Computed values

According to r2SCAN shifted to the HSE06 gap, triclinic CaPa(PO$_4$)$_2$ (space group P$\bar{1}$, No. 2) has a refractive index (589 nm, 17° from c) of 1.77, a refractive index for 589 nm light polarised at an angle of 19° to the b-axis of 1.78 and a 589 nm refractive index along an indicatrix axis inclined at 6° to a of 1.80. In the lab, WSe2 (P63/mmc) shows a refractive index of 3.99 (at 1550 nm, in the basal plane, spectroscopic ellipsometry) and a refractive index of 4.5 (at 589 nm, only one index listed). According to r2SCAN+rVV10 shifted to the HSE06 gap, hexagonal WSe$_2$ (space group P$\bar{6}$m2, No. 187) has a n(E ⊥ c) at 589 nm of 4.68 and a n (E ∥ c, λ = 589 nm) of 3.13. At the r2SCAN shifted to the HSE06 gap level, monoclinic TbTmO$_2$(OH)$_2$ (space group Pm, No. 6) shows a refractive index at 589 nm normal to the ab plane of 1.82, a refractive index along the b axis at 589 nm of 1.87 and a refractive index along the a axis at 589 nm of 1.87. According to r2SCAN shifted to the HSE06 gap, rhombohedral CmBN$_2$ (space group R$\bar{3}$c, No. 167) has a n(E ⊥ c) at 589 nm of 2.65 and a n (E ∥ c, λ = 589 nm) of 2.57. At the r2SCAN shifted to the HSE06 gap level, trigonal NaIrAsO$_6$ (space group P$\bar{3}$1c, No. 163) shows a n(E ⊥ c) at 589 nm of 3.43 and a n (E ∥ c, λ = 589 nm) of 2.34. At the r2SCAN+U shifted to the HSE06 gap level, monoclinic CeZrF$_7$ (space group P2$_1$, No. 4) shows a 589 nm refractive index along an indicatrix axis inclined at 7° to a of 1.46, a refractive index along the b axis at 589 nm of 1.46 and a RI at 589 nm (close to the ab-plane normal) of 1.47. According to r2SCAN shifted to the HSE06 gap, rhombohedral NaMg$_4$As$_3$ (space group R$\bar{3}$m, No. 166) has a n(E ⊥ c) at 589 nm of 3.03 and a n (E ∥ c, λ = 589 nm) of 3.22. At the r2SCAN shifted to the HSE06 gap level, triclinic BaIn(BF$_4$)F$_2$ (space group P1, No. 1) shows a refractive index for 589 nm light polarised at an angle of 19° to the b-axis of 1.64, a 589 nm refractive index along an indicatrix axis inclined at 7° to a of 1.66 and a refractive index (589 nm, 39° from c) of 1.67. According to r2SCAN+rVV10 shifted to the HSE06 gap, monoclinic VTeI (space group P2$_1$/m, No. 11) has a 589 nm refractive index along an indicatrix axis inclined at 22° to a of 2.63, a refractive index along the b axis at 589 nm of 3.02 and a refractive index (589 nm, 21° from c) of 3.01. At the r2SCAN+U shifted to the HSE06 gap level, monoclinic Ca$_2$NiWO$_6$ (space group C2/m, No. 12) shows a refractive index along the b axis at 589 nm of 2.19, a refractive index (589 nm, 25° from c) of 2.21 and a 589 nm refractive index along an indicatrix axis inclined at 61° to a of 2.22. According to r2SCAN shifted to the HSE06 gap, RbReF6 (space group R-3m) has a n(E ⊥ c) at 589 nm of 1.45 and a n (E ∥ c, λ = 589 nm) of 1.50. According to r2SCAN+rVV10 shifted to the HSE06 gap, C15H15AsMoO3Si (space group P-1) has a 589 nm refractive index along an indicatrix axis inclined at 46° to a of 2.03, a refractive index for 589 nm light polarised at an angle of 25° to the b-axis of 2.12 and a refractive index (589 nm, 34° from c) of 2.15. According to r2SCAN shifted to the HSE06 gap, monoclinic Y$_2$Ag$_5$F$_{12}$ (space group C2/m, No. 12) has a refractive index (589 nm, 26° from c) of 1.65, a refractive index for 589 nm light polarised at an angle of 3° to the b-axis of 1.99 and a 589 nm refractive index along an indicatrix axis inclined at 25° to a of 2.28. At the r2SCAN+U shifted to the HSE06 gap level, monoclinic MgTiW(PO$_4$)$_3$ (space group Cc, No. 9) shows a RI at 589 nm (close to the ab-plane normal) of 1.78, a refractive index along the b axis at 589 nm of 1.80 and a 589 nm refractive index along an indicatrix axis inclined at 9° to a of 1.88. At the r2SCAN+U+rVV10 shifted to the HSE06 gap level, orthorhombic TiBrCl (space group Pmn2$_1$, No. 31) shows a refractive index along the a axis at 589 nm of 2.04, a refractive index along the b axis at 589 nm of 2.08 and a n (E ∥ c, λ = 589 nm) of 1.90. According to r2SCAN+rVV10 shifted to the HSE06 gap, tetragonal ZnAmCl$_4$ (space group I4$_1$/a, No. 88) has a n(E ⊥ c) at 589 nm of 2.03 and a n (E ∥ c, λ = 589 nm) of 2.00. At the r2SCAN shifted to the HSE06 gap level, tetragonal CuGa$_2$AsS$_2$ (space group I$\bar{4}$m2, No. 119) shows a n(E ⊥ c) at 589 nm of 3.01 and a n (E ∥ c, λ = 589 nm) of 3.12. At the r2SCAN+rVV10 shifted to the HSE06 gap level, triclinic C$_{10}$H$_{13}$N$_3$O$_6$ (space group P1, No. 1) shows a refractive index (589 nm, 57° from c) of 1.56, a 589 nm refractive index along an indicatrix axis inclined at 27° to a of 1.71 and a refractive index (589 nm, 35° from c) of 1.87. At the r2SCAN+rVV10 shifted to the HSE06 gap level, LaYO2Br2 (space group P4mm) shows a n(E ⊥ c) at 589 nm of 2.07 and a n (E ∥ c, λ = 589 nm) of 2.00. At the r2SCAN+rVV10 shifted to the HSE06 gap level, P2Se (space group P21/m) shows a refractive index along the b axis at 589 nm of 3.22, a refractive index (589 nm, 37° from c) of 3.57 and a 589 nm refractive index along an indicatrix axis inclined at 19° to a of 4.31. At the r2SCAN+rVV10 shifted to the HSE06 gap level, monoclinic Bi$_3$SbS$_6$ (space group P2$_1$/m, No. 11) shows a refractive index (589 nm, 11° from c) of 3.78, a 589 nm refractive index along an indicatrix axis inclined at 28° to a of 4.19 and a refractive index along the b axis at 589 nm of 4.70. At the r2SCAN shifted to the HSE06 gap level, trigonal BaRhRuO$_6$ (space group P312, No. 149) shows a n(E ⊥ c) at 589 nm of 1.52 and a n (E ∥ c, λ = 589 nm) of 1.91. According to r2SCAN+rVV10 shifted to the HSE06 gap, K2AtBr5 (space group P-1) has a 589 nm refractive index along an indicatrix axis inclined at 49° to a of 1.66, a refractive index (589 nm, 34° from c) of 2.26 and a 589 nm refractive index along an indicatrix axis inclined at 41° to a of 3.41. Experiment gives La(NO3)3 (phase not stated) a refractive index of 1.598 (at 589 nm). According to r2SCAN+rVV10 shifted to the HSE06 gap, La(NO3)3 (space group P21/c) has a refractive index along the b axis at 589 nm of 1.65, a 589 nm refractive index along an indicatrix axis inclined at 36° to a of 1.66 and a refractive index (589 nm, 40° from c) of 1.77.